DFT results

PtRhCu<sub>10</sub> [C2/m, monoclinic] | LDA | energy of formation -0.01 eV/atom
BaPdP<sub>2</sub> [Amm2, orthorhombic] | r²SCAN+rVV10 | colour CIELAB (L*) 64 | colour CIELAB (a*) -5 | colour CIELAB (b*) 5 | colour CIELAB (C*) 7
Cr<sub>2</sub>Rh<sub>3</sub>Ir<sub>3</sub> [Pmmm, orthorhombic] | r2SCAN | volume 13.6 Å³/atom
Rb2OsCl4F2 [I4/mmm] | r²SCAN+SOC (remark: may be wrong, to judge by measurements) | magnetic anisotropy constant -50.4 MJ/m³ | magnetic anisotropy energy -69 meV per magnetic atom
filled Re3B-type V<sub>3</sub>PN | r2SCAN | unscreened plasma energy of free electrons 3.63 eV | least unscreened plasma energy over polarisations 2.92 eV | lowest plasmon 22.31 eV | plasmonic quality −ε1/ε2 at 633 nm 0.31 | sunlight absorbed by an opaque piece 36 % | daylight through a 10 nm film 21 %
ScHfRh<sub>2</sub> [Fm-3m, cubic] | r2SCAN | lowest optical phonon at the zone centre (negative if imaginary) 128.5 cm⁻¹
cubic GdSb (100) grown on orthorhombic Sr<sub>2</sub>Nb<sub>2</sub>O<sub>7</sub> (010) | r²SCAN+rVV10 | shortest distance across 2.31 Å | interface dipole 0.25 eV
Pb<sub>3</sub>Sn<sub>2</sub>SeTe<sub>4</sub> [I4mm, tetragonal], +1.2% uniaxial strain along [100] | PET-OMAD-S (machine-learned potential) | volume 31.6 Å³/atom
CoRuAl2 [P4/mmm] | r2SCAN | mean Bader charge (Co) -1.34 e | mean Bader charge (Ru) -2.70 e | mean Bader charge (Al) 2.02 e
Hf<sub>2</sub>NiZnN [P4/nmm, tetragonal] | r2SCAN | absorption of a small sphere in water (400 to 700 nm) 21 μm²/μm³ | absorption of a small sphere in water (700 to 1350 nm) 5.0 μm²/μm³
IrPt3Rh4 [R-3m], at 4.5 GPa | HSE06 | lowest optical phonon at the zone centre (negative if imaginary) 111.6 cm⁻¹
ZnInCrS<sub>4</sub> [Imma, orthorhombic] | r2SCAN | elastic constant (C44) 49.6 GPa | elastic constant (C55) 49.7 GPa | elastic constant (C66) 27.5 GPa
Ba<sub>2</sub>FeInO<sub>5</sub> [Imma, orthorhombic] | r²SCAN+U | shear modulus 50.8 GPa | Young's modulus 132 GPa | Poisson ratio 0.30 | density 6.10 g/cm³ | hydrostatic bulk modulus 107 GPa | universal anisotropy index 0.13
ZrTi<sub>2</sub>Fe<sub>3</sub> [P4/mmm, tetragonal] | r2SCAN | magnetisation 0.28 T | spin polarisation at Fermi level -31 %
BaSr<sub>3</sub>F<sub>8</sub> [Pm-3m, cubic], fluorine self-interstitial (F<sub>i</sub>) | r²SCAN with HSE06 band edges | zero phonon line (electron capture at charge 0) 6.96 eV | relaxation energy (electron capture at charge 0) 1.31 eV | mean phonon energy (electron capture at charge 0) 35 meV | lower bound on the Huang Rhys factor (electron capture at charge 0) 37.6 | classical barrier to nonradiative capture (electron capture at charge 0) 6.09 eV | emission peak if radiative (electron capture at charge 0) 5.65 eV
CaPdVO<sub>5</sub> [P-1, triclinic] | r²SCAN shifted to the HSE06 gap | refractive index at long wavelengths 3.07 | electronic permittivity 9.44 | refractive index at 589 nm 2.21 | birefringence at long wavelengths 1.811 | birefringence at 589 nm 0.697 | onset of direct absorption at 1 per μm 1.08 eV
Zr4PtZn3 [Pmm2] | r2SCAN | permittivity at 633 nm (ε1) -2.5 | permittivity at 633 nm (ε2) 15
Cs<sub>4</sub>Hg<sub>3</sub>Zn<sub>3</sub>Sn<sub>2</sub>Se<sub>12</sub> [C2/c, monoclinic], temperature: 300 | Boltzmann equation in PET-MAD, on a structure that the potential relaxed and DFT didn't | mean lattice thermal conductivity at 300 K by the Boltzmann equation in a learned potential 0.38 W/(m K) | lattice thermal conductivity in its best direction at 300 K by the Boltzmann equation in a learned potential 0.44 W/(m K) | lattice thermal conductivity in its worst direction at 300 K by the Boltzmann equation in a learned potential 0.28 W/(m K) | ratio of the best direction's lattice thermal conductivity to the worst's at 300 K by the Boltzmann equation in a learned potential 1.60 | mean lattice thermal conductivity with one isotope of each element at 300 K by the Boltzmann equation in a learned potential 0.38 W/(m K) | mean width of the phonons, as a share of their frequency, at 300 K by the Boltzmann equation in a learned potential 5.10 %
La12Co6Ga [Im-3] | r²SCAN+DMFT at 600 K with a fixed double counting, paramagnetic | paramagnet's gap by DMFT 0.0 eV | mass enhancement by DMFT 1.16 | electronic heat capacity coefficient γ by DMFT, per formula unit 40.2 mJ/(mol K²) | largest instantaneous local moment along one axis by DMFT 1.40 μB | paramagnet's largest lasting local moment along one axis by DMFT 0.12 μB
KSbO<sub>2</sub> [C2/c, monoclinic] | HSE06 | electronic permittivity 3.41 | refractive index 1.85 | birefringence 0.247 | reflectance below the gap 0.089 | electronic polarisability 8.02 Å³ per formula unit
U<sub>3</sub>Hf<sub>5</sub>C<sub>8</sub> [C2/m, monoclinic], (100) facet | PBEsol | surface energy 1.67 J/m2
CaHfNi<sub>4</sub>Si<sub>4</sub> [P4/mmm, tetragonal] | r2SCAN | permittivity at 633 nm (ε1) -2.4 | permittivity at 633 nm (ε2) 10
Y<sub>2</sub>MgAl [Fm-3m, cubic] | r2SCAN | bulk modulus 57 GPa
Ge3N4 [P31c], at 300 K | r2SCAN | cubic forces at classical thermal displacements percent of harmonic 13 | four phonon percent of heat carrying phonons scattering 3 | tunnelling percent of conductivity 1
Nb<sub>4</sub>InC<sub>2</sub>As [P-6m2, hexagonal] | r2SCAN | absorption of a small sphere in water (400 to 700 nm) 11 μm²/μm³ | absorption of a small sphere in water (700 to 1350 nm) 5.8 μm²/μm³
TlCuTiSe<sub>3</sub> [P2<sub>1</sub>/m, monoclinic] | r2SCAN | band centre from the valence band top (filled shells, Ti 3d) -2.80 eV | electrons per atom (filled shells, Se 4p) 4.6 | band centre from the valence band top (filled shells, Se 4p) -3.17 eV
PbZrS<sub>3</sub> [Pnma, orthorhombic] | r2SCAN | distance to the next valence band 0.00 eV
SrAu<sub>2</sub> [Imma, orthorhombic] | r2SCAN | volume 24.7 Å³/atom; vs observed: volume 24.15 Å³/atom (diffraction)
V<sub>2</sub>GaSn<sub>2</sub> [Cmce, orthorhombic], 119Sn Mössbauer spectrum | r2SCAN | mean isomer shift against CaSnO3 or SnO2 1.98 mm/s
α-Mg2P2O7 [P21/c] | r2SCAN | shear modulus 67.7 GPa | Young's modulus 171 GPa | Poisson ratio 0.26 | density 3.09 g/cm³ | hydrostatic bulk modulus 116 GPa | universal anisotropy index 0.41; vs observed: density 3.058 g/cm³ (monoclinic)
ZrTe<sub>3</sub>O<sub>8</sub> [Ia-3, cubic] | B3LYP | calculated band gap 5.45 eV
SnPtS<sub>4</sub> [C2/m, monoclinic] | vdW-DF2 | mean electron mass 0.72 m_e